beta-Si3N4 (P63/m), started as P63 by SevenNet-l3i5+D3(BJ) (machine-learned potential) → cell volume per atom 10.4 Å^3/atom; vs experimental value: volume = 10.40 Å³/atom (295 K, diffraction)
Nowotny–Juza lithium zinc phosphide by PBEsol → lattice parameter a 5.674 Å, mass density 3.756 g cm⁻³, mean distance to the closest neighbouring atom 2.457 Å; vs experimental value: a = 5.78 Å (antifluorite type)
Bi3SbTe6 (Pm), freestanding sheet, 1 ML by PBE+D3(BJ) → cleavage energy 0.45 J/m²
K2HgP2O7 (C2/c) by r²SCAN → mass density 4.41 g cm⁻³, formation energy ΔEcp relative to the most competing phases 2 meV atom⁻¹, cohesive energy Ec 4.53 eV atom⁻¹
YCo2Ni3P3 (Cmcm) by r²SCAN → mass density 6.90 g cm⁻³, cohesive energy Ec 4.98 eV atom⁻¹, electronic DOS g(EF) 0.47 per eV per atom
NaCl-type ZrSe by r²SCAN → mass density 6.89 g cm⁻³, cohesive energy Ec 5.27 eV atom⁻¹, electronic DOS g(EF) 0.77 per eV per atom
TiMo3 (P4/mmm) by PBEsol → stiffness matrix element C13 147.4 GPa, stiffness matrix element C33 368.9 GPa, stiffness matrix element C44 76.25 GPa, unscreened plasma energy averaged over polarisation directions 7.418 eV, ωp (basal plane) 7.618 eV, unscreened plasma frequency along c 7.000 eV
TlAl(SO4)2 (R-3m) by r²SCAN → cell volume per atom 14.2 Å^3/atom
akimotoite (MgSiO3) (R-3), (11-20) surface, 9.4 Å film by PBE+D3(BJ) (remark: doubtful: it includes the strain energy of another functional's geometry) → surface energy σ 1.75 J/m²
HfSnO4 (Pmn2_1) by r2SCAN+rVV10 → computed energy band gap 3.11 eV
ε-indium(II) selenide by r²SCAN → computed energy band gap 0.70 eV; vs experimental value: band gap = 1.31 eV (4 K, near-band-edge photoluminescence peak)
LuAlF6 (P42/n) by r²SCAN (remark: without LO-TO splitting) → top zone-centre optical mode 659 cm⁻¹
Hf2ZrSeS5, neutral S vacancy (site 1 of 3) in a sheet, 36-atom cell by PBEsol → thickness t measured between outermost atomic centres 3.289 Å, average outward relaxation of the first-neighbor shell around the defect 0.393 Å, maximum host-atom displacement Δr_max 0.399 Å
WMoS4 (Pmmn), sheet, 2 layers by PET-OMat-S+D3(BJ) (machine-learned potential) → cleavage energy 0.52 J/m²
PtNiSi2 (Pmc2_1) by PET-OMAD-S (machine-learned potential) → lowest zone-center optical phonon frequency (negative if imaginary) 74.52 cm⁻¹
half-Heusler ZrIrAs by PBEsol, at 300 K with vibrations → V(300 K) from PBEsol including phonons 18.93 Å^3/atom
LaY2Ge6 (Imma) by r²SCAN → cell volume per atom 22.2 Å^3/atom
TiMoN2 (P-6m2) by MACE-MPA-0 (machine-learned potential) → cell volume per atom 9.8 Å^3/atom
ThAs2 (thorium diarsenide) (Pnma) by r2SCAN+rVV10 → magnetization M 0.00 μB/atom
Al2PN (P-4m2) by PBEsol → mass density 2.784 g cm⁻³, mean distance to the closest neighbouring atom 2.058 Å, mean interatomic distance between phosphorus and its 4 nearest neighbouring atoms 2.291 Å, mean interatomic distance between nitrogen and its 4 nearest neighbouring atoms 1.981 Å
KCaP (P4/nmm) by PBE → cell volume per atom 31.7 Å^3/atom
SnSi2Ge3 (P3m1) by LDA → average DOS within approximately ±0.4 eV of the Fermi level 0.079 states/eV per atom
Tl2MoO4 (thallous molybdate) (C2) by PBE → ΔHf -1.58 eV atom⁻¹
Sc2CoNiGa2 (Pmc2_1) by PBE → magnetization M 0.00 μB/atom